DFT results

Q: What does r2SCAN+rVV10 give for Cu2Al2Te3S (C2)?
A: The highest phonon frequency is 420 cm-1, the highest longitudinal phonon frequency at gamma is 420 cm-1, the mean phonon frequency is 181 cm-1, the Debye temperature of the mean phonon frequency is 347 K, the widest phonon gap is 35 cm-1 and the zero point energy is 33.6 meV/atom.

Task: estimate the r2SCAN+rVV10 result for SbBO3 (P21/c).
Answer: highest phonon frequency 1391 cm-1, highest longitudinal phonon frequency at gamma 1391 cm-1, mean phonon frequency 496 cm-1, Debye temperature of the mean phonon frequency 951 K, widest phonon gap 245 cm-1 and zero point energy 92.2 meV/atom

Task: estimate the DFT-r2SCAN result for monoclinic iron germanide.
Answer: highest phonon frequency 306 cm-1, mean phonon frequency 181 cm-1, Debye temperature of the mean phonon frequency 348 K, widest phonon gap 0 cm-1, zero point energy 33.7 meV/atom and isochoric specific heat at 298 K 0.362 J/(g K)
Measurements on FeGe (cubic B20, P213) find a Debye temperature of 390 K (single crystal, calorimetric, low-temperature specific heat).

Task: estimate the r2SCAN+rVV10 result for KPrSiSe₄ (P2₁, monoclinic).
Answer: highest phonon frequency 476 cm-1, highest longitudinal phonon frequency at gamma 474 cm-1, mean phonon frequency 159 cm-1, Debye temperature of the mean phonon frequency 306 K, widest phonon gap 171 cm-1 and zero point energy 29.7 meV/atom

Q: What does DFT-r2SCAN give for LiEu₂(CN₂)Br₃ (Fd3̄m, cubic)?
A: The highest phonon frequency is 2125 cm-1, the mean phonon frequency is 291 cm-1, the Debye temperature of the mean phonon frequency is 559 K, the widest phonon gap is 752 cm-1, the zero point energy is 54.2 meV/atom and the isochoric specific heat at 298 K is 0.323 J/(g K).

Task: estimate the DFT-r2SCAN result for NiAs-type titanium monoantimonide.
Answer: highest phonon frequency 248 cm-1, mean phonon frequency 165 cm-1, Debye temperature of the mean phonon frequency 316 K, widest phonon gap 38 cm-1, zero point energy 30.6 meV/atom and isochoric specific heat at 298 K 0.277 J/(g K)

Task: estimate the r2SCAN+rVV10 result for copper germanium telluride (Imm2, orthorhombic).
Answer: highest phonon frequency 232 cm-1, mean phonon frequency 131 cm-1, Debye temperature of the mean phonon frequency 251 K, widest phonon gap 11 cm-1, zero point energy 24.3 meV/atom and isochoric specific heat at 298 K 0.247 J/(g K)

Task: estimate the DFT-r2SCAN result for LaScGe2O7 (C2).
Answer: highest phonon frequency 868 cm-1, highest longitudinal phonon frequency at gamma 862 cm-1, mean phonon frequency 376 cm-1, Debye temperature of the mean phonon frequency 721 K, widest phonon gap 120 cm-1 and zero point energy 69.9 meV/atom

Q: What does r2SCAN+rVV10 give for Ba₂AgSb (Fm3̄m, cubic)?
A: The highest phonon frequency is 123 cm-1, the highest longitudinal phonon frequency at gamma is 123 cm-1, the mean phonon frequency is 70 cm-1, the Debye temperature of the mean phonon frequency is 134 K, the widest phonon gap is 0 cm-1 and the zero point energy is 13.0 meV/atom.

Task: estimate the DFT-r2SCAN result for K3BiO4 (P-1).
Answer: highest phonon frequency 640 cm-1, highest longitudinal phonon frequency at gamma 640 cm-1, mean phonon frequency 236 cm-1, Debye temperature of the mean phonon frequency 453 K, widest phonon gap 105 cm-1 and zero point energy 43.9 meV/atom

Q: What does r2SCAN+U give for magnesium ferrite (Cmcm, orthorhombic)?
A: The highest phonon frequency is 687 cm-1, the mean phonon frequency is 354 cm-1, the Debye temperature of the mean phonon frequency is 679 K, the widest phonon gap is 0 cm-1, the zero point energy is 65.8 meV/atom and the isochoric specific heat at 298 K is 0.676 J/(g K).

Task: estimate the DFT-r2SCAN result for RuBe2 (P63/mmc).
Answer: highest phonon frequency 798 cm-1, mean phonon frequency 401 cm-1, Debye temperature of the mean phonon frequency 770 K, widest phonon gap 140 cm-1, zero point energy 74.7 meV/atom and isochoric specific heat at 298 K 0.454 J/(g K)

Task: estimate the DFT-r2SCAN result for hexagonal-diamond germanium (P6₃/mmc, hexagonal).
Answer: highest phonon frequency 295 cm-1, mean phonon frequency 190 cm-1, Debye temperature of the mean phonon frequency 365 K, widest phonon gap 0 cm-1, zero point energy 35.4 meV/atom and isochoric specific heat at 298 K 0.317 J/(g K)
Experiment gives Ge (3-layer polytype, Fd-3m) a Debye temperature of 360 K (calorimetric, fitted where Cm = half of 3R).

Task: estimate the r2SCAN+U result for Gd2W2O7 (I41/a).
Answer: highest phonon frequency 752 cm-1, mean phonon frequency 326 cm-1, Debye temperature of the mean phonon frequency 626 K, widest phonon gap 33 cm-1, zero point energy 60.6 meV/atom and isochoric specific heat at 298 K 0.274 J/(g K)

Task: estimate the r2SCAN+rVV10 result for Rb3Fe2S4 (Pnma).
Answer: highest phonon frequency 378 cm-1, mean phonon frequency 165 cm-1, Debye temperature of the mean phonon frequency 316 K, widest phonon gap 51 cm-1, zero point energy 30.7 meV/atom and isochoric specific heat at 298 K 0.422 J/(g K)

Q: What does DFT-r2SCAN give for Sr₅Au₂O₈ (I4/mmm, tetragonal)?
A: The highest phonon frequency is 629 cm-1, the highest longitudinal phonon frequency at gamma is 619 cm-1, the mean phonon frequency is 268 cm-1, the Debye temperature of the mean phonon frequency is 515 K, the widest phonon gap is 38 cm-1 and the zero point energy is 49.9 meV/atom.

Task: estimate the r2SCAN+U result for LaMo3(BO3)4 (R32).
Answer: highest phonon frequency 1417 cm-1, highest longitudinal phonon frequency at gamma 1417 cm-1, mean phonon frequency 521 cm-1, Debye temperature of the mean phonon frequency 1000 K, widest phonon gap 209 cm-1 and zero point energy 96.9 meV/atom

Q: What does DFT-r2SCAN give for dicopper tin trisulfide (Cmc2₁, orthorhombic) (remark: may be too low, without LO-TO splitting)?
A: The highest phonon frequency is 366 cm-1.

Q: What does DFT-r2SCAN give for SrGa2As2O7 (R32)?
A: The highest phonon frequency is 985 cm-1, the highest longitudinal phonon frequency at gamma is 985 cm-1, the mean phonon frequency is 348 cm-1, the Debye temperature of the mean phonon frequency is 667 K, the widest phonon gap is 202 cm-1 and the zero point energy is 64.7 meV/atom.

Q: What does DFT-r2SCAN give for Li4TiO4 (Cmcm)?
A: The highest phonon frequency is 860 cm-1, the highest longitudinal phonon frequency at gamma is 860 cm-1, the mean phonon frequency is 422 cm-1, the Debye temperature of the mean phonon frequency is 810 K, the widest phonon gap is 35 cm-1 and the zero point energy is 78.5 meV/atom.

Task: estimate the r2SCAN+U result for strontium molybdate(IV) (P2₁/m, monoclinic).
Answer: highest phonon frequency 756 cm-1, mean phonon frequency 314 cm-1, Debye temperature of the mean phonon frequency 602 K, widest phonon gap 35 cm-1, zero point energy 58.4 meV/atom and isochoric specific heat at 298 K 0.434 J/(g K)
As measured, SrMoO3 (Pm-3m) has a Debye temperature of 510 K (polycrystal, 89% dense, from elastic constants, ultrasonic pulse-echo sound speeds).

Task: estimate the DFT-r2SCAN result for Ag₅SbS₄ (Cmc2₁, orthorhombic).
Answer: highest phonon frequency 345 cm-1

Q: What does r2SCAN+U give for Ca2Mn3O8 (C2/m)?
A: The highest phonon frequency is 722 cm-1, the highest longitudinal phonon frequency at gamma is 715 cm-1, the mean phonon frequency is 402 cm-1, the Debye temperature of the mean phonon frequency is 772 K, the widest phonon gap is 0 cm-1 and the zero point energy is 74.8 meV/atom.

Task: estimate the DFT-r2SCAN result for PbZrO3 (Pbam).
Answer: highest phonon frequency 777 cm-1, mean phonon frequency 273 cm-1, Debye temperature of the mean phonon frequency 525 K, widest phonon gap 69 cm-1, zero point energy 50.9 meV/atom and isochoric specific heat at 298 K 0.302 J/(g K)